Task: estimate the r2SCAN result for FeCo2AlC [P4/mmm].
Answer: total magnetic moment per atom 0.00 μ_B/atom

Task: estimate the r²SCAN+rVV10 result for Al(111) on TiO2(101) (anatase structure) (remark: this method failed its lab check).
Answer: work of separation 1.04 J/m2, metal–substrate work of adhesion Wa (not exceeding 2σ_metal) 1.04 J/m2 and Young's contact angle 89 °

Task: estimate the HSE06 result for bismuth titanium fluoride (Bi8TiF6) [C2/m].
Answer: computed minimum direct band gap 1.53 eV

Q: What does r2SCAN give for HfV2O7 [Pa-3]?
A: The G is 34.1 GPa, the Young modulus is 89.4 GPa, the Poisson ratio is 0.31, the ρ is 3.73 g/cm^3, the K is 78.6 GPa and the universal anisotropy factor AU is 0.29.
Measurements on HfV2O7 (Pa-3) find a Young's modulus of 73 GPa (film, nanoindentation).

Task: estimate the WC result for CsNa2BiBr6 [R3] (+1.2% biaxial strain in the (0001) plane).
Answer: computed band-gap energy 3.44 eV

Q: What does PBEsol give for scandium boride (Sc3B) [R-3m]?
A: The computed band-gap energy is 0.00 eV.

Q: What does r²SCAN+U give for MnIn(BO3)2 [P-1]?
A: The hole mass mh at 6° off the b-axis is 4.2 m_e, the hole mass 10° off the bc-plane normal is 9.4 m_e and the effective hole mass along a direction tilted 11° from the c axis is 15 m_e.

Task: estimate the r²SCAN+rVV10 result for non-crystalline zirconium hafnium tantalum oxide (Zr0.76Hf0.14Ta0.1O2.05) (remark: a learned potential made the glass).
Answer: mass density 6.36 g/cm^3

Q: What does r2SCAN give for the Nb-Mn-Al compound Nb3Mn2Al3 [Immm]?
A: The electronic DOS at the Fermi energy is 0.51 per eV per atom.

Q: What does r2SCAN give for potassium mercury fluoride (K3HgF7) [Cm]?
A: The electron effective mass m* is 33.00 m_e.

Task: estimate the HISS result for the (11-20) surface of LaNiGe [P63/mmc] (6.2 Å film) (remark: doubtful: it includes the strain energy of another functional's geometry).
Answer: E_surf 1.37 J/m2

Task: estimate the r²SCAN+rVV10 result for TlAgZrTeSeS [P21/m].
Answer: computed Eg (with SOC) 0.00 eV

Q: What does r2SCAN give for the Y-Rh-In compound YRh3In2 [P-3m1]?
A: The ε2 at 0.5 eV excluding the intraband (Drude) term is 55, the ε2 at 0.75 eV excluding the intraband (Drude) term is 36, the ε2 at 1 eV excluding the intraband (Drude) term is 35, the ε2 at 1.25 eV excluding the intraband (Drude) term is 31, the ε2 at 1.5 eV excluding the intraband (Drude) term is 24 and the ε2 at 2 eV excluding the intraband (Drude) term is 16.

Task: estimate the r2SCAN result for the Ti-V-Pt compound Ti5VPt2 [P-4m2].
Answer: logarithmic derivative of the magnetic moment with respect to volume 4.44 and K 165 GPa

Q: What does HSE06 give for a random solid solution of HgS0.881Te0.119 [P3221]?
A: The computed Eg (with SOC) is 1.89 eV.

Q: What does r2SCAN give for Au8Zn5Ga [I-4]?
A: The nearest-neighbour bond length d(Au–Ga) is 2.62 Å and the nearest-neighbour bond length d(Au–Zn) is 2.62 Å.